## NiTe (No. 129)
r2SCAN+rVV10 results
volume: 20.8 Å³/atom
measured: NiTe (P63/mmc): volume = 18.15 Å³/atom (diffraction)

## MgNiP (No. 129)
r2SCAN results
volume: 14.0 Å³/atom

## W2TiSe4Te2 (P3m1)
vdW-DF3-opt2 results
volume: 22.9 Å³/atom

## WRh (P4/mmm)
LDA results
volume: 14.2 Å³/atom

## Fr₂Mg₂Te₃ (No. 12)
r2SCAN+rVV10 results
volume: 41.0 Å³/atom

## AlCV₂ MAX phase
rVV10 results
volume: 12.1 Å³/atom

## AlInLi₂Te₄ (No. 82)
HSE06+D3 results
volume: 29.4 Å³/atom

## Sr2Cu3AgGa4 (P-4m2)
r2SCAN results
volume: 19.4 Å³/atom

## VCoSb (F-43m)
r2SCAN results
volume: 16.4 Å³/atom

## Ba₃Cl₂O₅Tm₂ (No. 139)
r2SCAN results
volume: 19.7 Å³/atom

## Rh4GaAlSn2 (Pmmm)
r2SCAN results
volume: 15.2 Å³/atom

## Br₃FNp (No. 46)
r2SCAN+rVV10 results
volume: 28.0 Å³/atom

## AuPt₅ (No. 12), under 16 GPa pressure
r2SCAN results
volume: 14.8 Å³/atom

## Ba₂PdTe (No. 166)
PBEsol results
volume: 37.6 Å³/atom

## NbWRu6Si4 (I4/mmm)
PBEsol results
volume: 13.1 Å³/atom

## C₄Mn₃O₁₂Tl (No. 155)
r2SCAN+U results
volume: 11.3 Å³/atom

## Ti3Pt2In3 (P-62m)
r2SCAN results
volume: 18.1 Å³/atom

## PdN2O2 (R-3m)
r2SCAN+rVV10 results
volume: 13.2 Å³/atom

## Pd₂Ti (No. 139)
PBEsol results
volume: 14.9 Å³/atom

## Sc₂SeZr (No. 63)
r2SCAN results
volume: 20.8 Å³/atom

## FeO₇P₂Zn (No. 1)
HISS results
volume: 11.2 Å³/atom

## Au₂In₆Pd (No. 15)
PBEsol results
volume: 22.4 Å³/atom

## Au2InGe (Pmmn)
r2SCAN results
volume: 20.7 Å³/atom

## HgPbSSe (No. 156)
PET-OMat-S (machine-learned potential) results
volume: 33.2 Å³/atom

## CaRuSc₂ (No. 123)
optB88-vdW results
volume: 23.6 Å³/atom

## Pt2Ge (I4/mmm)
r2SCAN results
volume: 16.6 Å³/atom

## C₃H₈N₄O₂ (No. 14)
r2SCAN+rVV10 results
volume: 8.3 Å³/atom
measured: volume = 9.07 Å³/atom (293 K, diffraction)

## HfNTe (No. 12)
r2SCAN results
volume: 20.9 Å³/atom

## Fe5Ga (Cmmm), -1.6% biaxial strain in the (001) plane
r2SCAN results
volume: 12.0 Å³/atom

## AgCdCuGeTe₄ (No. 82)
rev-vdW-DF2 results
volume: 30.6 Å³/atom

## ScCo2In (Cmmm)
r2SCAN+rVV10 results
volume: 14.4 Å³/atom

## Ca₂NbO₆Tl (No. 14)
PBEsol results
volume: 12.8 Å³/atom